PBE gives ZnF$_2$ (P$\bar{3}$m1) a calculated direct gap E$_g$^dir of 4.19 eV. In the lab, ZnF2 (P42/mnm) shows a band gap of 7.0 eV.

PBEsol predicts that AgTlY$_2$ (Fm$\bar{3}$m) has a cell volume per atom of 24.7 Å^3/atom.

r²SCAN+rVV10 predicts that alpha-CoI$_2$ has a calculated density of 5.67 g/cc and an E$_{coh}$ of 2.88 eV/atom. Experimentally, it has a density of 5.584 g/cm³ (alpha, 298 K) and a cohesive energy of 2.52 eV per atom (heats of formation).

HSE06 gives AuAgBr$_3$Cl (Cc) a calculated direct gap E$_g$^dir of 1.66 eV.

r²SCAN predicts that TcCrLaSrO$_6$ (R3) has a cell volume per atom of 12.0 Å^3/atom.

PBEsol predicts that TaHfC$_2$ (P4/mmm) has a lowest Γ-point phonon frequency excluding acoustic modes (imaginary reported as negative) of 163.5 cm^-1, a ρ$_{ph}$(300 K) in the ab plane of 16.60 μΩ-cm, a c-axis electron-phonon resistivity at 300 K of 12.52 μΩ-cm, an electron-phonon coupling strength λ of 0.553 and an electron mean free path λ (300 K) of 6.998 nm.

PBE predicts that MnCr (Pm$\bar{3}$m) has a calculated density of 7.93 g/cc, an energy above the convex hull of competing phases of 85 meV per atom, an E$_{coh}$ of 3.93 eV/atom and a DOS at E$_F$ of 1.45 per eV per atom.

PBE predicts that Hg$_2$Rh (1 1 1) (P4/mmm) has a work function of 4.44 eV.

PBEsol gives MoTiN (R3m) (in the TiMoC lattice) an average nearest-neighbor distance of 2.085 Å and a mean bond length between the N site and its 6 nearest neighbours of 2.091 Å.

PBEsol predicts that Zn$_2$CaAs$_2$ (P$\bar{3}$m1) (external pressure of 6 GPa) has a harmonic average of the effective mass of holes over crystal directions of 0.155 mₑ.

HSE06 predicts that MgBeTe2 (I-42d) has a calculated direct gap E$_g$^dir of 2.86 eV.

GLLB-SC predicts that ZrPbMg$_2$O$_6$ (Fm$\bar{3}$m) has a calculated minimum direct band gap of 3.867 eV.

PBEsol gives Li2AuGe (F-43m) (remark: without LO-TO splitting) a highest-frequency Γ mode without LO–TO splitting of 384 cm^-1.

r²SCAN predicts that VNi$_2$K$_2$S$_4$ (P4$_2$/mcm) has a calculated density of 3.44 g/cc, an energy above the convex hull of competing phases of -28 meV per atom, an E$_{coh}$ of 4.14 eV/atom and a DOS at E$_F$ of 0.48 per eV per atom.

r²SCAN+U predicts that Ti$_3$Fe$_5$O$_{14}$ (Cm) has a maximum local magnetic moment of 3.89 Bohr magnetons, a magnetization of 0.00 T and an energy by which FM order is favored over the best competing order of -154 meV per magnetic atom.

r²SCAN predicts that Zn$_2$S$_2$O$_4$ (I$\bar{4}$2d) has a maximum eigenvalue of the hole effective-mass tensor of 18.81 mₑ, an energy separation between the highest and second-highest valence bands at the VBM k-point of 0.00 eV, a minimum CB to CB+1 separation ΔE$_{min}$ around the CBM of 2.13 eV and a minimum splitting between the top two valence bands near the VBM of 0.00 eV.

r²SCAN predicts that Ta$_2$ZrC$_3$ (P$\bar{3}$m1) has a N(E) within ~0.2 eV of E$_F$ of 0.272 states/eV per atom, an orientationally averaged unscreened plasma frequency of 6.261 eV, a Drude plasma frequency for light polarized in the basal plane of 6.251 eV, a ħω_p,c of 6.283 eV, an orientation-averaged ρλ product of 10.57 10⁻¹⁶ Ω m² and a (ρλ)_ab of 10.57 10⁻¹⁶ Ω m².

SevenNet-l3i5 (machine-learned potential) predicts that GdN (Fm$\bar{3}$m) (remark: without LO-TO splitting) has a highest-frequency Γ mode without LO–TO splitting of 203 cm^-1.

HSE06 gives Lu$_2$BaS$_4$ (P2/m) a calculated band gap of 2.33 eV.

r²SCAN predicts that B2 PdCu (Pm-3m) (+2% uniaxial strain along [110], other dimensions held) has a ⟨v$_F$⟩ of 4.221 10⁵ m/s, an orientationally averaged unscreened plasma frequency of 5.883 eV, an orientation-averaged ρλ product of 10.17 10⁻¹⁶ Ω m², a strain energy of 4.271 meV per atom and a uniaxial stress (tension positive) of 5.094 GPa.

VASP (PBEsol with hybrid band edges) predicts that 4H-SiC, doped with 10^19.6 cm⁻³ Al, grown at 2200 °C with anion share 1 and 10^−1 bar of hydrogen, annealed at 1200 °C (remark: hydrogen from H2 or its compound with the anion, whichever gives it the lower chemical potential) has a decimal logarithm of the hole number density per cubic centimetre of 17.19, an acceptor ionization energy E$_A$ of 0.354 eV and a thermodynamic supersaturation of -0.620 eV.

RPBE gives blue gold (In$_2$Au) (+2% equibiaxial strain in (111)) a calculated band gap of 0.00 eV. When unstrained In2Au (Fm-3m) is measured, the band gap is 0 eV (a metal, no gap).

HSE06@PBE predicts that cubic perovskite MgCsF$_3$ (in the RbMgF$_3$ lattice) has a calculated band gap of 9.36 eV.

r²SCAN predicts that Be$_2$CO$_3$F$_2$ (Pba2) has an electronic dielectric permittivity ε$_{el}$ (r2SCAN meta-GGA) of 2.10.

r²SCAN+U predicts that LiNbO3-type TiNiO$_3$ has an E$_{form}$ of -2.47 eV/atom. In the lab, TiNiO3 (R-3) shows a formation enthalpy of -1202 kJ/mol (298 K, Kubaschewski's thermochemical tables).

PBE gives CdCNi$_3$ (Pm$\bar{3}$m) (in the MgCNi$_3$ lattice) a N(E) within ~0.2 eV of E$_F$ of 0.800 states/eV per atom and a largest single-site spin moment (m$_{max}$) of 0.000 Bohr magnetons.

r²SCAN+rVV10 with independent particles and HSE06's gap, at 193 nm gives ordered LiBr$_{0.75}$Cl$_{0.25}$ (Pm$\bar{3}$m) (gap: HSE06, wavelength: 193, thickness: 500) a refractive index at 193 nm (for photon energies below the direct gap) of 2.30 and a birefringence Δn at 193 nm for a photon energy below the direct gap of 0.000.

r²SCAN+U predicts that Mo$_3$VO$_6$ (R$\bar{3}$) has a calculated density of 6.26 g/cc and an energy above the convex hull of competing phases of 3 meV per atom.

r²SCAN+rVV10 gives BiAgTe$_2$ (Fd$\bar{3}$m) a magnetization M of 0.00 μ_B/atom.

r²SCAN+U predicts that MnCa$_3$SrO$_5$ (R3m) has a cell volume per atom of 13.8 Å^3/atom.

r²SCAN+rVV10 gives PtNa$_2$Cl$_6$ (Fm$\bar{3}$m) a magnetization M of 0.00 μ_B/atom.

HSE06 gives ordered Ge$_{0.25}$Si$_{0.75}$ (P3m1) (+1.6% equibiaxial strain in (0001)) a calculated minimum direct band gap of 1.151 eV.